At the r2SCAN with HSE06 band edges level, the lutetium self-interstitial in Lu5GaS9 (space group P-1) (remark: further charges may be stable) shows a (2+/3+) thermodynamic transition level above the valence band edge of 2.19 eV and a (2+/3+) thermodynamic transition level below the conduction band edge of 0.57 eV.
According to DFT (r2SCAN), Li8La7Ge10 (space group Cmmm) has an intensity reflection coefficient at 450 nm of 46 %, an intensity reflection coefficient at 550 nm of 46 %, an intensity reflection coefficient at 633 nm of 45 % and an intensity reflection coefficient at 650 nm of 45 %.
At the r2SCAN+rVV10 and HSE06 level, RbFe2Se3 (space group Cmcm) shows a highest polar LO phonon frequency of 316 cm^-1.
According to r2SCAN+D4, kermesite (Sb2OS2) (space group P-1) has a calculated monolayer Eg,dir − Eg of 0.00 eV, an IP of the freestanding monolayer of 5.56 eV, a work function difference ΔΦ between the two faces of a free-standing layer of 0.00 eV, a calculated Eg(monolayer) − Eg(bulk) of 0.73 eV and a 2D magnetization M2D of a freestanding layer of 0 μB per nm².
According to DFT (r2SCAN), BaSrLaTaO6 (space group Cm) has a ⟨ε∞⟩ of 4.214 and a directionally averaged long-wavelength refractive index of 2.053.
At the DFT (r2SCAN) level, Cd4ZnS5 (space group R3m) shows a centre wavenumber of the strongest Raman band of 238 cm^-1, a percentage contribution of the strongest mode to the total integrated Raman intensity of 25, a scattering efficiency of the strongest Raman-active phonon of 63 ×10⁻⁹ per cm per sr, a total Raman scattering efficiency S of 250 ×10⁻⁹ per cm per sr and a mean ε∞ of 5.51.
According to DFT (r2SCAN), Hf3Au4Sn4(011) surface (space group Pmn21) has a specific surface energy of 1.01 J/m^2.
At the DFT (r2SCAN) level, hafnium pyrophosphate (HfP2O7) (space group P21/c) shows a compression modulus of 34 GPa.
At the hybrid DFT (HSE06) level, UBiSb (space group P4/nmm) shows a calculated E_gap of 0.00 eV.
According to DFT (r2SCAN), HfPtAu2 (space group Pmmn) has a calculated band-gap energy (incl. SOC) of 0.00 eV.
At the DFT (r2SCAN) level, YPd8 (space group I4/mmm) shows a Re(ε) at 633 nm of -7.8 and an imaginary part of the relative permittivity at 633 nm of 16.
According to HSE06 + SOC, Ag2CdSnS4 (space group Pc) has a S_undoped(900 K) of -676 uV/K.
According to DFT (r2SCAN), Mg2Pt3As (space group R-3m) has a compression modulus of 153 GPa.
At the DFT (r2SCAN) level, La2NiPtC (space group P4/mmm) shows a calculated band-gap energy (incl. SOC) of 0.00 eV.
At the DFT (r2SCAN) level, Na3ScSi2O7 (space group Pnma) shows an E_form of -2.88 eV per atom.
At the DFT (r2SCAN) level, Sc9HfAl2 (space group P4/mmm) shows a number of interstitial electrons per formula unit of 0.30.
At the DFT (r2SCAN) level, MgHg3Se4 (space group Pc) (-1% uniaxial strain along [001]) shows a total energy per atom referenced to zero strain of 0.377 meV per atom and an axial stress under uniaxial loading (tensile positive) of -0.406 GPa.
According to DFT-LDA, Ga5Al3Sb8 (space group R3m) (remark: doubtful: it includes the strain energy of another functional's geometry) has an E_form of -0.12 eV per atom.
According to phonons at Γ and the response to a field (r2SCAN), Lu2UO6 (space group P2/c) (temperature: 900, bands: hse06, carriers: electrons, doping: 19) has a low-frequency dielectric constant used as input to AMSET of 24.8 and an effective polar phonon energy of 64 meV.
At the PET-MAD-S 1.6 (machine-learned potential) level, CsRbCd2As2 (space group P4mm) shows an E_form of -0.55 eV per atom.
According to DFT (r2SCAN), Cu2NiSn (space group P4/mmm) has a per-atom electron population of the occupied Sn(5p) states of 3.2 and a centroid of the occupied Sn 5p PDOS (EF = 0) of -4.37 eV.
At the r2SCAN+rVV10 level, Hg2TiV2S6 (space group C2/m) shows a calculated band-gap energy (incl. SOC) of 0.00 eV.
At the hybrid DFT (HSE06) level, LaMn4O(BO3)3 (space group Cm) shows a calculated smallest direct band-gap energy Eg,dir of 4.05 eV.
At the full matrix elements in PBEsol, on HSE06's bands level, chalcopyrite copper aluminum ditelluride shows a hole mobility calculated with full matrix elements of 330 cm²/(V s).
According to DFT (r2SCAN), La5Au2C2 (space group Pbam) has an E_form of -0.55 eV per atom.
According to r2SCAN+rVV10, amorphous Zr71Si15Ti14 oxide (remark: a learned potential made the glass) has a ρ of 4.797 g/cm3, a Young's modulus of 116.839 GPa, a mean coordination of the cations of 5.945, a bond length (mean) of 2.059 Å and a ΔEf of -3.492 eV per atom.
According to r2SCAN+U, BaMn(PO4)2 (space group C2/m) has a mean Ba Bader volume of 24.7 Å^3, a mean Mn Bader volume of 6.5 Å^3, a mean P Bader volume of 2.8 Å^3 and a mean O Bader volume of 14.8 Å^3.
According to hybrid DFT (HSE06), SnTe3O8 (space group Ia-3) has a high-frequency relative permittivity of 4.04, a RI of 2.01, a refractive index anisotropy (Δn) of 0.000, a sub-gap reflectivity R of 0.112 and a high-frequency polarizability α∞ of 21.4 Å³ per formula unit.
At the DFT (r2SCAN) level, alpha-gallium phosphate (space group P3121) shows an elastic constant C11 of 66.6 GPa, an elastic constant C12 of 21.9 GPa, an elastic constant C13 of 25.2 GPa, an elastic constant C33 of 106 GPa, an elastic constant C44 of 37.5 GPa and an elastic constant C14 of 4.1 GPa. Measurements on it find a C11 of 66.58 GPa (alpha-quartz type, single crystal, 298 K), a C12 of 21.81 GPa (alpha-quartz type, single crystal, 298 K), a C13 of 24.87 GPa (alpha-quartz type, single crystal, 298 K), a C33 of 103.9 GPa (single crystal, Brillouin scattering) and a C44 of 38.01 GPa (single crystal, Brillouin scattering).
At the r2SCAN+rVV10 level, a-Sn-Hf-O (cation ratio Sn:Hf = 80:20) (remark: a learned potential made the glass; this method failed its lab check; its conductivities tend to be low) shows a thermal conductivity at 600 K from Allen-Feldman theory of 0.936 W/mK.
According to DFT (r2SCAN), V4Ni2P3 (space group Amm2) has a cell volume per atom of 11.9 Å³ per atom.
At the DFT (r2SCAN) level, V15Au (space group Pmmm) (remark: metallic, and in good metals electrons carry most of the heat) shows a K/G of 3.06, a longitudinal acoustic velocity of 6.17 km s⁻¹, a shear-wave speed cs of 2.94 km s⁻¹, an average acoustic velocity of 3.31 km s⁻¹, a Debye temp. of 413 K and a minimum lattice thermal conductivity κ_min of 1.2 W/mK.